{"compound": "ReH3CO3", "space_group": "Pmn21", "method": "r2SCAN+rVV10", "mass per unit volume [g/cm^3]": 4.31, "formation energy with respect to competing phases [meV per atom]": 266, "E_coh [eV per atom]": 4.72}
{"compound": "IrSi3BAs4", "space_group": "P1", "method": "HSE", "calculated Eg [eV]": 2.14}
{"compound": "M-yttrium orthotantalate", "space_group": "C2/c", "method": "r2SCAN+rVV10", "net magnetization [μB/atom]": 0.00}
{"compound": "H3SI", "space_group": "R3m", "method": "the Bethe-Salpeter equation (on r2SCAN's bands)", "BSE binding energy of the lowest singlet exciton [eV]": 0.576, "splitting between the lowest singlet and the lowest bright exciton [meV]": 0.000, "first bright exciton's total oscillator strength [per nm³]": 25.65, "lowest bright exciton oscillator strength for optimally polarised light [per nm³]": 38.5, "singlet–triplet exchange splitting of the lowest exciton [meV]": 298.7}
{"compound": "double perovskite Rb2NaInF6", "method": "r²SCAN", "formation energy from the elements [eV per atom]": -3.02}
{"compound": "La2ZnO2Te2", "space_group": "P42/nmc", "system": "temperature: 300", "method": "Boltzmann equation in PET-MAD, on a structure that the potential relaxed and DFT didn't", "proportion of lattice thermal conductivity due to interband phonon tunnelling at 300 K (Boltzmann transport, machine-learned interatomic potential) [%]": 3, "relative weight of the four-phonon channel in the scattering of phonons that carry heat, from MLIP-based Boltzmann transport at 300 K [%]": 8, "Λ at κ_cum/κL = 0.5 (MLP-based phonon BTE, 300 K) [nm]": 25.4}
{"compound": "ZrGeO4 (zirconium orthogermanate)", "space_group": "I41md", "method": "r²SCAN", "remark": "without LO-TO splitting", "top zone-centre optical mode [cm-1]": 830, "experimental value": "ZrGeO4 (I41/a): highest zone-centre phonon 802 cm⁻¹ (powder, Raman spectroscopy)"}
{"compound": "Cs2TaO3F", "space_group": "P1", "method": "r2SCAN+rVV10", "formation energy from the elements [eV per atom]": -2.79}
{"compound": "Na8PdBi7Sb2", "space_group": "P4/mmm", "method": "r2SCAN+rVV10", "minimum plasma energy over polarizations [eV]": 1.30, "flat-surface solar absorptance [%]": 31, "negative of the ratio of the real to the imaginary part of the permittivity at 633 nm": 1.89, "reflectivity R(λ = 633 nm) [%]": 65, "visible light transmittance of a film 10 nm thick [%]": 57, "polarization-dependent reflectance difference (633 nm) [points]": 65}
{"compound": "HfSnSSe3", "space_group": "P3m1", "system": "biaxially strained by -1% in the (0001) plane", "method": "TPSS", "remark": "doubtful: the gap is so narrow that the bands may be inverted", "hole eff. mass (directional harmonic avg.) [m0]": 0.266}
{"compound": "Th2BP", "space_group": "R-3m", "method": "r²SCAN", "formation energy from the elements [eV per atom]": -0.90}
{"compound": "HfHg", "space_group": "P4/mmm", "method": "r²SCAN", "atomic volume [Å3/atom]": 20.6}
{"compound": "HfZr", "space_group": "P4/mmm", "method": "r²SCAN", "mass per unit volume [g/cm^3]": 9.81, "E_coh [eV per atom]": 5.97, "total DOS at the Fermi energy [per eV per atom]": 1.418}
{"compound": "RbY2SbS5", "space_group": "Cmc21", "method": "r2SCAN+rVV10", "mass per unit volume [g/cm^3]": 3.89, "formation energy with respect to competing phases [meV per atom]": 35, "E_coh [eV per atom]": 4.78}
{"compound": "WOBr4", "space_group": "I4", "method": "HSE06 with spin-orbit coupling", "fraction of the CBM spin texture along a single axis (HSE06) [%]": 50, "HSE06 spin-splitting energy ΔE at the CBM [meV]": 14, "Eg (HSE06+SOC) [eV]": 1.57, "single-axis spin fraction at the valence band edge in HSE06 [%]": 100, "HSE06 spin splitting at the valence band maximum [meV]": 8, "HSE06 k-linear spin-splitting coefficient at the CBM [eV Å]": 0.27}
{"compound": "CdI2-type magnesium diiodide", "system": "freestanding sheet, 3L", "method": "r2SCAN+D3(BJ)", "cleavage energy Ecl [J/m^2]": 0.20}
{"compound": "Na2WReO6", "space_group": "P21/c", "method": "r2SCAN+rVV10", "mass per unit volume [g/cm^3]": 7.59, "formation energy with respect to competing phases [meV per atom]": 27, "E_coh [eV per atom]": 5.70, "total DOS at the Fermi energy [per eV per atom]": 0.11}
{"compound": "zinc-blende aluminum monophosphide", "method": "HSE", "calculated Eg [eV]": 2.36, "experimental value": "band gap 2.45 eV (300 K, indirect absorption edge)"}
{"compound": "antifluorite Mg2Sn", "space_group": "Fm-3m", "system": "-1.5% biaxial strain in the (001) plane", "method": "GGA-PBEsol", "mass per unit volume [g/cm^3]": 3.689, "mean nearest-neighbour distance [angstrom]": 2.903, "shortest Sn–neighbor distance in the first coordination shell [angstrom]": 2.903, "maximum distance from Sn to its first-shell neighbors [angstrom]": 2.903, "out-of-plane strain normal to (001) [%]": 1.124, "experimental value": "unstrained Mg2Sn (antifluorite, Fm-3m): density 3.53 g/cm³"}
{"compound": "Pt3S2Se4", "space_group": "C2/m", "system": "freestanding sheet, 2L", "method": "PBE+D3(BJ)", "cleavage energy Ecl [J/m^2]": 0.65}
{"compound": "PdSeS", "space_group": "P21/c", "system": "(010) facet, film thickness 8.5 Å", "method": "GGA-PBEsol", "mean nearest-neighbour distance [angstrom]": 2.262, "separation of the film's two opposite outermost atomic planes [angstrom]": 7.721, "minimum distance between any two atoms [angstrom]": 2.066}
{"compound": "chalcopyrite copper indium disulfide", "method": "PET-OMAD-S (machine-learned potential)", "G_VRH [GPa]": 22.42, "aggregate Young's modulus Y (VRH) [GPa]": 60.97, "elastic constant C11 [GPa]": 87.97, "elastic constant C12 [GPa]": 63.51, "elastic constant C13 [GPa]": 65.06, "elastic constant C33 [GPa]": 89.80}
{"compound": "Na2PtC2", "space_group": "P-3m1", "method": "HSE", "calculated Eg [eV]": 0.91}
{"compound": "NaMn3O6", "space_group": "C2/m", "method": "GGA-PBE", "atomic volume [Å3/atom]": 12.2}
{"compound": "alpha-PbO2-type tin(IV) oxide", "method": "r²SCAN", "K0 [GPa]": 200, "experimental value": "bulk modulus 208 GPa (powder, X-ray diffraction in a diamond anvil cell)"}
{"compound": "AgAl4", "space_group": "I4/m", "method": "PBE+SOC", "N(E) within ~0.2 eV of EF [states/eV per atom]": 0.356}
{"compound": "InGaS3", "space_group": "Cmc21", "method": "HSE", "calculated Eg [eV]": 2.77, "experimental value": "InGaS3 (P61): band gap 2.73 eV (imaging spectroscopic ellipsometry)"}
{"compound": "Co2NiBe3", "space_group": "Cmcm", "method": "r²SCAN", "net magnetization [μB/atom]": 0.00}
{"compound": "HgZn3S4", "space_group": "I-42m", "method": "r2SCAN+rVV10", "mass per unit volume [g/cm^3]": 5.26, "formation energy with respect to competing phases [meV per atom]": 18, "E_coh [eV per atom]": 3.03}
{"compound": "Cr3TiN4", "space_group": "Pm-3m", "method": "r²SCAN", "shear modulus [GPa]": 193.5, "Young's modulus [GPa]": 469}
{"compound": "TiSSe", "space_group": "P-3m1", "system": "[1-100] axis strained uniaxially by -1%", "method": "PBE+D3(BJ)", "atomic volume [Å3/atom]": 19.0}
{"compound": "PbBiO(AsO4)", "space_group": "C2/m", "method": "r²SCAN", "mass per unit volume [g/cm^3]": 7.87, "formation energy with respect to competing phases [meV per atom]": 7, "E_coh [eV per atom]": 4.19}